r2SCAN+U predicts that CuTi₃Sn₂(PO₄)₆ in P1 has a calculated band gap of 1.02 eV.
r2SCAN gives Ni9Zn2Ga7 in P-31m a calculated band gap of 0.00 eV.
r2SCAN+rVV10 gives Mg3In2Se6 in R3 a calculated band gap of 1.50 eV.
HSE06 gives MnCr₂TiSe₆ in R3 a calculated band gap of 0.54 eV.
r2SCAN+D3(BJ) gives KAgF₂ in P6₃/mmc (-3% biaxial strain in the (11-20) plane) a calculated band gap of 2.10 eV.
r2SCAN predicts that Fe3O2(O2)3 in R-3m has a calculated band gap of 0.00 eV.
HSE06 predicts that CeNiBiH₂ in P6₃/mmc has a calculated band gap of 0.00 eV.
HSE06 gives LiZn₂InS₄ in I4̄2m a calculated band gap of 3.23 eV.
r2SCAN+rVV10 gives Rb₂BiNpS₄ in P2/m a calculated band gap of 0.91 eV.
HSE06 predicts that K₄(O₂)₆Cl in Im3̄ has a calculated band gap of 1.44 eV.
HSE06 gives YMnAlS₄ in Imma a calculated band gap of 1.51 eV.
HSE06 predicts that delta-cadmium iodate has a calculated band gap of 4.67 eV.
HISS+SOC predicts that SnGe2Si6C in Cm has a calculated band gap of 1.15 eV.
HISS gives SrCaBi₄O₈ in Cm (+2.4% biaxial strain in the (100) plane) a calculated band gap of 4.21 eV.
LDA (VWN) gives Ca4AgAuN2 in Amm2 (1 + 1 superlattice) a calculated band gap of 0.00 eV.
r2SCANh predicts that Zn₂MoO₄(TeO₃) in P2₁ (on the r2SCAN structure) has a calculated band gap of 4.62 eV.
HSE06 predicts that MgAuF₅ in P1̄ has a calculated band gap of 4.37 eV.
HSE06 gives ZnSnGe2O6 in C2/c a calculated band gap of 3.32 eV.
PBEsol predicts that dinickel boride (Ni₂B) in I4/mcm (-2.4% uniaxial strain along [001]) has a calculated band gap of 0.00 eV. When unstrained Ni2B (I4/mcm) is measured, the band gap is 0 eV (metallic, no gap).
r2SCAN gives Cu₂TiS₃ in Cc a calculated band gap of 0.67 eV.
HSE06 gives WSb2O6 in P21 a calculated band gap of 2.71 eV. Experiment gives WSb2O6 (P-1) a band gap of 2.42 eV (nanostructure, UV-vis absorption edge of a suspension).
GW (G0W0 from HSE06) gives K2MnGeF6 in R-3 a calculated band gap of 5.81 eV.
PBEsol predicts that Sc₃GeO in Pm3̄m has a calculated band gap of 0.00 eV.
LDA gives MnCr₂Se₄ in P1̄ (remark: doubtful: the gap is so narrow that the bands may be crossed or inverted) a calculated band gap of 0.04 eV.
r2SCAN predicts that AlHf₄S₈ in F4̄3m has a calculated band gap of 0.00 eV.
HSE06 predicts that Tl2SnGeCl6 in Cm has a calculated band gap of 3.67 eV.
r2SCANh predicts that InGa3P2Sb2 in P-4m2 (-3% biaxial strain in the (001) plane, other dimensions held) has a calculated band gap of 1.03 eV.
HSE06 gives Cs₅Am₂S₄ICl₈ in Immm a calculated band gap of 0.89 eV.
DD-r2SCANH predicts that SrInS2Cl in C2/m has a calculated band gap of 3.68 eV.
HSE06 predicts that La₆CSe₃S₂ in C2/m has a calculated band gap of 0.00 eV.
r2SCAN+rVV10 gives KLaSiS4 in P21 a calculated band gap of 3.05 eV.
HSE06 predicts that Tl₃PaSb₃S₈ in R3̄m has a calculated band gap of 0.74 eV.